LiNaS (space group F-43m) / r²SCANh / average volume per atom: 20 Å^3/atom
Cu<sub>9</sub>O<sub>8</sub> (space group Cmmm) / r2SCAN meta-GGA / average volume per atom: 11 Å^3/atom
NaB2F7 (space group Cc) / DFT (PBE) / average volume per atom: 15 Å^3/atom
rock-salt BaO (space group Fm-3m) / PET-OMAD-S (machine-learned potential) / average volume per atom: 21 Å^3/atom
cubic lithium zinc antimonide / r2SCAN meta-GGA / average volume per atom: 21 Å^3/atom
K2NiF4-type barium orthoplumbate / HSE06 hybrid DFT / average volume per atom: 18 Å^3/atom [experiment: volume 17.44 Å³/atom (diffraction)]
Zn<sub>2</sub>AcSi<sub>2</sub> (space group I4/mmm) / r²SCAN+rVV10 / average volume per atom: 20 Å^3/atom
MoONCl (space group P2<sub>1</sub>/m) / r²SCAN+D4 / average volume per atom: 18 Å^3/atom
WSeBr4 (space group P21) / r²SCAN+rVV10 / average volume per atom: 30 Å^3/atom
KLi3O2 (space group I4/mmm) / DFT (PBE) / average volume per atom: 12 Å^3/atom
Ga<sub>2</sub>InPAs<sub>2</sub> (space group I-4m2) / DFT-LDA / average volume per atom: 23 Å^3/atom
scandium oxyhydroxide (space group Pmn2<sub>1</sub>) / optB86b-vdW / average volume per atom: 9 Å^3/atom
cesium bismuthide (space group Fm-3m) / SevenNet-0 (machine-learned potential) / average volume per atom: 50 Å^3/atom
Zr<sub>2</sub>CeO<sub>6</sub> (space group Pca2<sub>1</sub>) / r2SCAN meta-GGA / average volume per atom: 12 Å^3/atom
CrFeAc<sub>2</sub>O<sub>6</sub> (space group R-3) / r²SCANh / average volume per atom: 12 Å^3/atom
WHfN<sub>2</sub> (space group P-6m2) / r2SCAN meta-GGA / average volume per atom: 11 Å^3/atom
PtOsTb<sub>6</sub> (space group I222) / r2SCAN meta-GGA / average volume per atom: 26 Å^3/atom
rocksalt lead telluride / DFT (PBEsol) / average volume per atom: 33 Å^3/atom [experiment: volume 33.60 Å³/atom (diffraction)]
AgS (space group C2/c) / DFT (PBEsol) / average volume per atom: 19 Å^3/atom
Zr2IrN2 (space group I4/mmm) / r2SCAN meta-GGA / average volume per atom: 13 Å^3/atom
Al<sub>4</sub>SbAs<sub>3</sub> (space group P-43m) / DFT-LDA / average volume per atom: 24 Å^3/atom
Ag2In (space group R-3m) / MACE-MPA-0 (machine-learned potential) / average volume per atom: 20 Å^3/atom
SnBa<sub>4</sub>S<sub>5</sub> (space group I4/mmm) / HSE06 hybrid DFT / average volume per atom: 31 Å^3/atom
RuCoCl<sub>6</sub> (space group R-3) / r²SCAN+U / average volume per atom: 21 Å^3/atom
Nb<sub>2</sub>Ba<sub>4</sub>O<sub>9</sub> (space group P6<sub>3</sub>/m) / r²SCAN+rVV10 / average volume per atom: 17 Å^3/atom
AlInO<sub>3</sub> (space group R3m), -1.5% biaxial strain in the (0001) plane / DFT (PBEsol) / average volume per atom: 11 Å^3/atom
CrPdAgF<sub>6</sub> (space group P2/m) / r²SCAN+U / average volume per atom: 14 Å^3/atom
ammonium fluoride (space group P6<sub>3</sub>mc) / optB86b-vdW / average volume per atom: 10 Å^3/atom [experiment: volume 10.17 Å³/atom (diffraction)]
dichlorine monoxide (space group I4<sub>1</sub>/amd) / r²SCAN+D4 / average volume per atom: 22 Å^3/atom
RbZnH3 (space group R3m) / r2SCAN meta-GGA / average volume per atom: 17 Å^3/atom
Co<sub>2</sub>Sr<sub>2</sub>O<sub>5</sub> (space group Pm) / r²SCAN+U / average volume per atom: 13 Å^3/atom [experiment: Co2Sr2O5 (Ima2): volume 13.36 Å³/atom (diffraction)]
NaFeTcCl6 (space group C2) / r²SCAN+U / average volume per atom: 23 Å^3/atom